compound; symmetry; system; theory; result; expt.
cubic uranium iron antimonide U₃Fe₃Sb₄; I4̄3d, no. 220; -; PBEsol; volume 19 Å³ per atom; -
tetragonal niobium tantalum carbide NbTa₂C₃; I4/mmm, no. 139; -; PET-OMat-S (machine-learned potential); "elastic constant C44 138.4 GPa; Poisson's ratio (Hill average) 0.258; longitudinal speed of sound in a polycrystal 6.688 km/s; transverse speed of sound in a polycrystal 3.819 km/s; elastic Debye temperature 563.1 K"; -
trigonal barium gallium lead hydride BaGaPbH; P3m1, no. 156; -; r2SCAN+rVV10; "density 7.00 g/cm³; energy above competing phases 24 meV/atom; cohesive energy 3.25 eV/atom; states at Fermi level 0.00 per eV per atom"; -
hexagonal Pd-Bi compound PdBi; P6₃/mmc, no. 194; -; r2SCAN+rVV10; volume 22 Å³ per atom; volume 22.04 Å³/atom (diffraction)
orthorhombic cadmium tin iodide CdSnI₄; Pmma, no. 51; -; HSE06; calculated band gap 1.6 eV; -
rock-salt YSb (110); -; 8.7 Å thick film; rev-vdW-DF2; work function 4.1 eV; -
P2BrCl7; Cm; -; r2SCAN+D4; calculated band gap 2.8 eV; -
Pd9As; C2/m; -; PBE; energy of formation -0.2 eV per atom; -
cubic ordered RbTa₀.₅Nb₀.₅O₃; Fm3̄m, no. 225; P = 2.5 GPa; HSE06@PBE; calculated smallest direct gap 3.659 eV; -
trigonal TbZnSbTe; P3m1, no. 156; temperature: 300, doping: 20; scattering in proportion to the density of states in r2SCAN with spin-orbit coupling; "Seebeck coefficient with 10²⁰ electrons per cm³ at 300 K, with scattering in proportion to the density of states -103 μV/K; Seebeck coefficient with 10²⁰ holes per cm³ at 300 K, with scattering in proportion to the density of states 30 μV/K"; -
monoclinic Al₅GaAs₄Sb₂; Cm, no. 8; -; PBE; "shear modulus (Hill average) 35.71 GPa; Young's modulus (Hill average) 89.27 GPa; highest zone-centre vibration of the computed cell 339.8 cm⁻¹; energy of mixing from Al3As2Sb and Ga3As2Sb in the Imm2 structure -2.089 meV/atom; Poisson's ratio (Hill average) 0.250; Vickers hardness (empirical estimate) 5.393 GPa"; -
rhombohedral HfSi₅N₈; R3̄m, no. 166; -; GFN1-xTB (tight binding); "hole mass (harmonic mean over directions) 1.017 m_e; shear modulus (Hill average) 153.5 GPa; Young's modulus (Hill average) 374.6 GPa; elastic constant C11 435.3 GPa; elastic constant C12 94.63 GPa"; -